Crystal  Space group  Functional  Remark  Result  lab value
Pd<sub>4</sub>Y<sub>2</sub>GeSi<sub>3</sub>  P-4m2  r2SCAN meta-GGA  -  elastic modulus c<sub>11</sub> 187 GPa; elastic modulus c<sub>13</sub> 120 GPa; elastic modulus c<sub>33</sub> 187 GPa; elastic modulus c<sub>66</sub> 35.6 GPa  -
VMo<sub>4</sub>STe<sub>9</sub>  Cm  GAM  doubtful: it includes the strain energy of another functional's geometry  enthalpy of formation 0.0 eV atom⁻¹  -
C8H6CaO5  P21/c  r2SCAN+rVV10  -  single-layer thickness (outermost atoms, center to center) 13.07 Å; d<sub>interlayer</sub> (bulk) 10.95 Å; shortest interatomic distance between layers 2.16 Å  -
high quartz (SiO<sub>2</sub>)  -  HSE06 hybrid DFT  -  calculated minimum direct band gap 7.69 eV; calculated SOC-corrected band gap 7.50 eV  SiO2 (P42/mnm): optical gap = 8.75 eV (single crystal, 290 K, optical absorption threshold); SiO2 (phase not stated): band gap = 8.6 eV
Mn<sub>2</sub>BiTlCl<sub>8</sub>  P-1  r2SCAN+U+rVV10  -  volume per atom 28 Å3/atom  -
TaTe2 on β-Ga2O3(001)  -  r2SCAN meta-GGA  -  interfacial energy 1.06 J/m²  -
H<sub>5</sub>NBr<sub>2</sub>  Imm2  vdW-DF3-opt1  without LO-TO splitting  maximum zone-center phonon frequency (no LO-TO splitting) 3160 1/cm  -
VSi  Pnma  r2SCAN meta-GGA  -  maximum magnetic moment on an individual atom 1.09 μ_B; saturation magnetization 0.00 T; absolute DOS spin polarization at E<sub>F</sub> 0.00 %; energy by which FM order is favored over the best competing order -28.9 meV per magnetic atom  -